First-principles data

Be7HgPo8 (space group C2); DFT-r2SCAN; crystallographic density Dx 7.52 g/cc; energy relative to the most stable decomposition products 19 meV/atom; cohesive energy of the solid 2.88 eV/atom
MnPd8Cu2 (space group C2/m); DFT-r2SCAN; bulk modulus 172 GPa
Ti6C2N (space group P42/mnm); DFT-r2SCAN; ΔSC 0.048 meV; superconducting London penetration depth 62 nm; coherence length ξ 1100 nm; electronic specific heat coefficient γ including electron-phonon enhancement 16 mJ/(K² mol of formula units); D(EF) including both spins 0.56 per eV per atom; ωp 3.7 eV
AgAu(OH)2 (space group Pca21); r2SCAN+rVV10; formation energy -0.54 eV/atom
Cu5In (space group C2/m); DFT-PBEsol; lowest q = 0 optical phonon frequency ν_opt (minus sign if imaginary) 79.20 cm-1
MgAu5Bi (space group P4/mmm); DFT-r2SCAN; Im ε_inter at ħω = 3 eV 7.2; Im ε_inter at ħω = 5 eV 4.1
PbHgBr4 (space group C2/m); r2SCAN+rVV10 shifted to the HSE06 gap; refractive index (589 nm, nearly ⊥ bc plane) 2.27; nb(589 nm) 2.32; n (λ = 589 nm, E at 6° to c) 2.36
AgAl3As2Se2 (space group P-4m2), T/K = 600; DFT-r2SCAN; lattice thermal conductivity κL of an individual 100 nm crystallite along the a axis 1.5 W/(m·K); single-grain lattice thermal conductivity κl (b axis, 100 nm grain) 1.5 W/(m·K); intragrain lattice thermal conductivity along c for a grain size of 100 nm 0.39 W/(m·K)
beta-As2Te3 (space group R-3m), temperature: 300; Boltzmann equation in PET-MAD, on a structure that the potential relaxed and DFT didn't; avg. phonon linewidth/frequency (300 K, BTE, ML potential) 14.29 %
Zr2GaC (space group R-3m); DFT-r2SCAN; plasma energy ħω_p 4.19 eV; Fermi velocity vF (rms) 6.09 ×10⁵ m/s; resistivity–mean free path product (ρλ) 17.3 ×10⁻¹⁶ Ω m²; ωp,min 2.75 eV; largest principal plasma frequency 4.74 eV; ρλ product along the best axis 13.6 ×10⁻¹⁶ Ω m²
CaRhZn (space group Imma); DFT-r2SCAN (remark: metallic, and in good metals electrons carry most of the heat); electronic contribution to the thermal conductivity at 300 K (Wiedemann–Franz law) 28 W/(m·K); B/G 2.62; compressional wave velocity 4.68 km/s; shear wave velocity 2.35 km/s; mean sound velocity vm 2.64 km/s; θ_Debye 300 K; theoretical minimum κL 0.76 W/(m·K)
Pr2O2Te (praseodymium oxytelluride) (space group I4/mmm); DFT-PBEsol; V/N 19.9 Å³/atom; vs experiment: volume 21.16 Å³/atom (diffraction)
Sr2Pt2In (space group C2/c), (0 0 1)-oriented surface, top layer a half layer of In, then Sr; DFT-r2SCAN; workfunction 2.85 eV
Na2HgSnI6 (space group R3); r2SCAN+rVV10; V/N 38.9 Å³/atom
BaPd3Bi2 (space group C2/m); DFT-r2SCAN; g(EF) 0.49 per eV per atom
LiFeO2 (lithium iron dioxide) (space group P2/c); DFT-PBEsol; average nearest-neighbor distance at the 4-coordinate Fe site 1.947 angstrom
Ba4Pd (space group P2/m); r2SCAN+rVV10; second-order elastic constant C46 0.3 GPa
FeNi3Zn (space group C2/m); DFT-r2SCAN; magnetization 0.95 T; Fermi-level spin polarization -46 %
rock-salt magnesium selenide (space group Fm-3m), (1 0 0)-oriented surface, top layer MgSe, then MgSe, from the bulk band edges; DFT-r2SCAN; E_vac − E_VBM 5.43 eV
Nb3Ag–amorphous HfO2 interface; DFT-r2SCAN (remark: a learned potential made the glass; this method failed a lab check: effective work function on HfO₂); Φm,eff 3.774 eV
ScInTe3 (space group Cmc21), In vacancy, in the growth that favours it most; r2SCAN+rVV10 with HSE06 band edges (remark: further charges may be stable); defect formation energy at mid-gap 1.45 eV
Cu2TeS3 (space group Cc); DFT-r2SCAN (remark: signs depend on the cell's orientation); piezoelectric strain constant d11 -1.0 pC/N; piezoelectric strain constant d12 1.3 pC/N; piezoelectric strain constant d13 -0.8 pC/N; piezoelectric strain constant d15 13.5 pC/N; piezoelectric strain constant d24 6.0 pC/N; piezoelectric strain constant d26 2.6 pC/N
CuGa3As2Te2 (space group P-4m2), Mg_Cu, defect formation energy minimized over growth conditions; r2SCAN+rVV10 with HSE06 band edges; defect formation energy at mid-gap 0.76 eV
YSc2Pd4Zn (space group R-3m); DFT-r2SCAN (remark: metallic, and in good metals electrons carry most of the heat); B/G 4.15; compressional wave velocity 4.03 km/s; shear wave velocity 1.72 km/s; mean sound velocity vm 1.94 km/s; θ_Debye 221 K; theoretical minimum κL 0.61 W/(m·K)